Simulation summary

We ran r2SCAN+U on sodium vanadium fluoride (Na2VF5) [No. 15] and found that its average volume per atom is 13.2 A^3/atom. When a disordered solid solution of Ni3Si0.75Sn0.25 [No. 221] is calculated with r2SCAN meta-GGA, the average volume per atom is 10.9 A^3/atom. When manganese nickel molybdenum oxide (Mn2NiMoO6) [No. 146] (at 4 GPa) is calculated with GGA-PBEsol (remark: doubtful), the average volume per atom is 9.4 A^3/atom. Measurements on MnNiSb (F-43m) find a volume of 17.23 Å³/atom (diffraction). When C1b MnNiSb is calculated with DFT-LDA, the average volume per atom is 15.8 A^3/atom. Experiment gives MgS (Fm-3m) a volume of 17.61 Å³/atom (diffraction). We ran r2SCAN-L on B4 MgS (started as wurtzite) and found that its average volume per atom is 22.2 A^3/atom. We ran r2SCAN meta-GGA on Zn3MgS2Se2 [No. 160] and found that its average volume per atom is 17.9 A^3/atom. We ran r2SCAN+U on zinc manganese chromium oxide (ZnMnCr2O6) [No. 146] and found that its average volume per atom is 9.8 A^3/atom. When HfRbON [No. 160] is calculated with r2SCAN+rVV10, the average volume per atom is 15.3 A^3/atom. We ran HSE06 hybrid DFT on Hg4S3Se [I4/mmm] and found that its average volume per atom is 21.6 A^3/atom. When Y2Ni5Cu5 intermetallic [No. 47] is calculated with r2SCAN meta-GGA, the average volume per atom is 13.8 A^3/atom. We ran r2SCAN meta-GGA on Sn2Ba6NH [No. 225] and found that its average volume per atom is 34.1 A^3/atom. We ran MACE-MPA-0 (machine-learned potential) on MgPb3Se3Te [R3m] and found that its average volume per atom is 33.8 A^3/atom. When platinum zinc lead antimonide (Pt3ZnPbSb) [No. 38] is calculated with GGA-PBEsol, the average volume per atom is 19.4 A^3/atom. We ran SevenNet-l3i5 (machine-learned potential) on Ca2TeSO8 [No. 115] and found that its average volume per atom is 29.4 A^3/atom. When CoPtNi3Al5 intermetallic [No. 99] (P4mm order with 9% unlike pairs) is calculated with MACE-MPA-0 (machine-learned potential), the average volume per atom is 12.4 A^3/atom. We ran r2SCAN meta-GGA on Y2Ni intermetallic [No. 36] and found that its average volume per atom is 24.5 A^3/atom. When C28H16N2 (C2/c) at ambient pressure is measured, the volume is 10.38 Å³/atom (190 K, diffraction). When C28H16N2 [No. 15] (at 6 GPa) is calculated with DFT-LDA, the average volume per atom is 7.7 A^3/atom. We ran HSE06 hybrid DFT on Ga2TeSSe [No. 9] and found that its average volume per atom is 29.3 A^3/atom. Experimentally, unstrained Ir (Fm-3m) has a volume of 14.15 Å³/atom (diffraction). When Ir (-3% biaxial strain in the (110) plane) is calculated with optB88-vdW, the average volume per atom is 14.1 A^3/atom. We ran r2SCAN+rVV10 on GeTe3 [Pmm2] and found that its average volume per atom is 30.1 A^3/atom. We ran r2SCAN meta-GGA on RuAl2 intermetallic [No. 70] (+2.4% uniaxial strain along [010]) and found that its average volume per atom is 14.0 A^3/atom. We ran r2SCAN meta-GGA on beryllium zinc phosphide (BeZnP2) [No. 63] and found that its average volume per atom is 16.5 A^3/atom. When calcium nickel germanide (CaNiGe) [No. 62] is calculated with r2SCAN meta-GGA, the average volume per atom is 17.8 A^3/atom. When NpBr4 [P2/c] is calculated with r2SCAN+rVV10, the average volume per atom is 35.1 A^3/atom.